Calculated properties

Mg5ZnS2Te4 [Cm] was studied in DFT (PBEsol), where its mean high-frequency relative permittivity equals 5.725 and its direction-averaged n(0) equals 2.393.
In the lab, unstrained ZnTe (F-43m) shows an electronic permittivity of 7.28 and a refractive index of 2.79 (at 1064 nm). Within DFT (PBEsol), ZnTe [F-43m] (-0.8% uniaxial strain along [111]) (remark: doubtful) is found to have a mean high-frequency relative permittivity of 9.099 and a direction-averaged n(0) of 3.016.
monoclinic ZnMoO4 [P2_1/c] (biaxial ε∥ = -0.5%, (001) plane) was studied in DFT (r2SCAN) (remark: doubtful: the cell may not be fully relaxed), where its mean high-frequency relative permittivity equals 2.315.
CaCd2P2 [P-3m1] was studied in DFT (PBEsol) (remark: doubtful), where its mean high-frequency relative permittivity equals 12.15 and its direction-averaged n(0) equals 3.486.
Within DFT (PBEsol), tetragonal NaLiBaSnO4 [I-4] is found to have a mean high-frequency relative permittivity of 3.703, a direction-averaged n(0) of 1.924 and a signed birefringence (nε − nω) of 0.024.
rhombohedral BeCdZn2Te4 [R3m] was studied in DFT (PBEsol) (remark: doubtful), where its mean high-frequency relative permittivity equals 8.664 and its direction-averaged n(0) equals 2.943.
Within DFT (r2SCAN), triclinic MgCdZnSe2S [P1] is found to have a mean high-frequency relative permittivity of 5.323 and a direction-averaged n(0) of 2.307.
Within DFT (PBEsol), hexagonal Mg2ZnBN3 [P6_3/mmc] (remark: doubtful) is found to have a mean high-frequency relative permittivity of 5.001, an average lattice thermal conductivity at 300 K of 27.54 W/mK, a lattice thermal conductivity perpendicular to the c axis at 300 K of 34.36 W/mK, a phonon thermal conductivity along the c-axis at 300 K of 13.91 W/mK, a mean κ_lat of the monoisotopic crystal at T = 300 K of 29.80 W/mK and a direction-averaged n(0) of 2.236.
Within DFT (PBEsol), orthorhombic CsTlSiCl5Br [Imm2] is found to have a mean high-frequency relative permittivity of 3.503 and a direction-averaged n(0) of 1.872.
Within GAM, tetragonal YGe2TaO8 [I-4m2] is found to have a mean high-frequency relative permittivity of 4.367, a direction-averaged n(0) of 2.090 and a signed birefringence (nε − nω) of 0.131.
tetragonal SrAg2S2 [I4_1/amd] was studied in DFT (PBEsol), where its mean high-frequency relative permittivity equals 6.795 and its direction-averaged n(0) equals 2.607.
triclinic Au4Se4IBr3 [P1] was studied in DFT (PBEsol) (remark: doubtful), where its mean high-frequency relative permittivity equals 11.84 and its direction-averaged n(0) equals 3.441.
Ba2NCl [R-3m] was studied in DFT (LDA) (remark: doubtful), where its mean high-frequency relative permittivity equals 5.422 and its direction-averaged n(0) equals 2.329.
triclinic HgGaAlTe3Se [P1] was studied in DFT (PBEsol) (remark: doubtful), where its mean high-frequency relative permittivity equals 10.56 and its direction-averaged n(0) equals 3.249.
Within DFT (r2SCAN), AgTlGeSe4 [I-4] (remark: doubtful) is found to have a mean high-frequency relative permittivity of 9.823, an average lattice thermal conductivity at 300 K of 1.964 W/mK, a lattice thermal conductivity perpendicular to the c axis at 300 K of 1.958 W/mK, a phonon thermal conductivity along the c-axis at 300 K of 1.975 W/mK, a mean κ_lat of the monoisotopic crystal at T = 300 K of 1.973 W/mK and a direction-averaged n(0) of 3.134.
Within DFT (PBEsol), tetragonal Ba4H4At3Cl [I4mm] is found to have a mean high-frequency relative permittivity of 4.848, a direction-averaged n(0) of 2.202 and a signed birefringence (nε − nω) of 0.005.
Within DFT (PBEsol), rhombohedral Na3Sc2AlSb3H3 [R3] (remark: doubtful) is found to have a mean high-frequency relative permittivity of 11.56 and a direction-averaged n(0) of 3.401.
Ba2HfS4 [I4/mmm] (-2.25% biaxial strain in the (001) plane, other dimensions held) was studied in HLE16 (remark: doubtful), where its mean high-frequency relative permittivity equals 5.927 and its direction-averaged n(0) equals 2.434.